Calculated properties

## Hf₂WO₄(PO₄)₂ in Pbcn
r²SCAN shifted to the HSE06 gap results
n(0): 1.72
ion-clamped dielectric constant: 2.97
index of refraction at 589 nm: 1.75
Δn(λ → ∞): 0.008
optical anisotropy Δn (589 nm): 0.010
Abbe number: 42

## BeAl2SiO6 in P42/nmc
DFT (r2SCAN) results
net spin moment: 0.00 μB/atom

## amorphous Zr₁₆.₆₇Si₁₆.₆₇O₆₆.₆₇, Cl-on-O substitution
hybrid DFT (HSE06) results
remark: this method missed its lab check; a learned potential made the glass
σ of the vertical level E − EV over sites, q = 0 → +1: 1.15 eV

## AgInSnSe4 in I-4
r²SCAN+rVV10 results
Bader partial charge averaged over Ag sites: 0.30 e
Bader partial charge averaged over In sites: 1.12 e
Bader partial charge averaged over Sn sites: 1.25 e
Bader partial charge averaged over Se sites: -0.67 e

## Y₃Pt₂Ga₉ in Immm
DFT (r2SCAN) results
worst-axis resistivity scaling figure of merit ρ0 × λ: 36.0 ×10⁻¹⁶ Ω m²

## CuAu-I-type MnIr
DFT (r2SCAN) results
worst-axis resistivity scaling figure of merit ρ0 × λ: 15.5 ×10⁻¹⁶ Ω m²

## ordered In₀.₂₅Ga₀.₇₅S in R3m, neutral In on the S site (site 2 of 4), periodic cell with 32 atoms
r²SCAN+D3(BJ) results
remark: doubtful
total spin moment ms of the cell: 1 Bohr magnetons
maximum atom-resolved spin moment: 0.116 Bohr magnetons

## SrP₃ in C2/m
HSE06 with spin-orbit coupling where it matters, over all directions results
average electron effective mass: 0.40 m0

## BaCuMnSe₃ in Cmcm
r²SCAN + SOC results
spin magnetization: 0.33 T

## Y4Se7 in P-42m, (201) surface
r²SCAN+rVV10 results
surface energy: 0.73 J/m2

## DyCo₂B₂ in I4/mmm
DFT (r2SCAN) results
cell volume per atom: 11.6 Å³ per atom

## LaCu₂Sn₂ in C2/m
DFT (r2SCAN) results
N_5d(EF) of La in states/(eV·La atom): 0.45
N_4f(EF) of La in states/(eV·La atom): 0.079
N_3d(EF) of Cu in states/(eV·Cu atom): 0.073
N_5s(EF) of Sn in states/(eV·Sn atom): 0.028
N_5p(EF) of Sn in states/(eV·Sn atom): 0.27

## Mn₂GaGe (110) in P4/mmm
DFT (r2SCAN) results
surface energy: 1.07 J/m2

## face-centered cubic Pt
AM05 results
electronic density of states near the Fermi level (within about 0.4 eV): 1.562 states/eV per atom

## Sr₂La₂NiW₂O₁₂ in R3̄m
BLYP results
net spin moment: 0.11 μB/atom
experiment: Sr2La2NiW2O12 (R-3): saturation moment per atom 0.1016 μB (powder, 2 K, SQUID saturation magnetization)

## CePrO₂Te in I4mm
r²SCAN shifted to the HSE06 gap results
remark: 4f levels left out
calculated onset energy in excess of the band gap Eg: 0.40 eV
E_onset (direct absorption, α = 10/μm): 3.04 eV
direct absorption coefficient at 589 nm: 0.00 per μm
ideal solar cell efficiency η (thickness L = 0.5 μm, direct absorption): 5.3 %